First-principles data

compound	symmetry	measured	theory	remark	formation energy [eV per atom]
Hg$_3$TeS$_2$	Fdd2	-	r²SCAN+rVV10	-	-0.2
Sc$_2$InSe	R3m	-	DFT (PBEsol)	-	-1.0
Fe$_2$TiO$_4$	Imma	Fe2TiO4 (alloy, Fd-3m): formation enthalpy = -2.207 eV/atom (298.15 K, assessed from experimental phase-equilibrium data)	LAK	-	-2.2
SrHSI	P63mc	-	DFT (r2SCAN)	-	-1.5
SrLiSn	P$\bar{6}$m2	-	DFT (r2SCAN)	-	-0.6
CaZrN$_2$	R$\bar{3}$m	-	DFT (LDA)	-	-2.2
FeSnPb	Ima2	-	mBEEF	doubtful: it includes the strain energy of another functional's geometry	0.2
Bi$_3$As$_5$Te$_6$	Pm	-	hybrid DFT (HSE06)	-	0.0
Ca$_3$Ag$_9$In$_2$	Immm	-	DFT (r2SCAN)	-	-0.2
SrInAlO$_4$	Pna2$_1$	-	DFT (r2SCAN)	-	-2.7
Sn$_2$SiGeSe$_6$	P2$_1$	-	DFT (LDA)	doubtful: it includes the strain energy of another functional's geometry	-0.3
La$_2$CoGeO$_6$	R$\bar{3}$	-	r²SCAN+U	-	-2.8
Ti$_2$VO$_6$	P4$_2$/mnm	-	hybrid DFT (HSE06)	-	-3.0
Ga$_2$TaSe$_5$	C2	-	r²SCAN+rVV10	-	-0.7
CH$_2$N$_4$	P1	formation enthalpy = 236 kJ/mol (quoted from the NIST WebBook)	RPA@r²SCAN	-	0.3
BaPbMnTiO$_6$	R3m	-	r²SCAN+U	-	-2.5
In$_3$GaP$_3$As	R3m	-	SOGGA	-	-0.2
Y$_6$AgSi$_2$S$_{14}$	P1	-	DFT (r2SCAN)	-	-1.8
Ca$_6$PS$_4$	Cmcm	-	DFT (r2SCAN)	-	-2.0
Ba$_2$PrOsO$_6$	Fm$\bar{3}$m	-	DFT (r2SCAN)	-	-2.6
CuH2C10O4F12	P-1	-	r²SCAN+rVV10	-	-1.2
Sc$_5$Ni$_4$Zn	P4/mmm	-	DFT (r2SCAN)	-	-0.5
Ca$_3$Pt$_2$Ge$_2$	Pbcm	-	DFT (r2SCAN)	-	-1.0
KCuScF$_6$	C2	-	r²SCAN+U	-	-3.2
CuZnP$_2$O$_7$	P$\bar{1}$	-	r²SCAN+U	-	-2.1
ZrTaN3	Pnma	-	DFT (r2SCAN)	-	-1.4
Sc$_2$GeSe	R$\bar{3}$m	-	DFT (r2SCAN)	-	-1.4
Ca$_6$ZrO$_8$	Fm$\bar{3}$m	-	hybrid DFT (HSE06)	-	-3.1
Mo$_2$Zn$_9$Al$_3$	P$\bar{3}$m1	-	DFT (r2SCAN)	-	-0.1
Tc(NH$_3$)$_2$O(OH)$_2$	C2	-	r²SCAN+rVV10	-	-0.8
Al4Pb	I4/m	-	DFT (LDA)	-	0.2
Ti$_2$InN	R$\bar{3}$m	-	r²SCAN-L	-	-1.1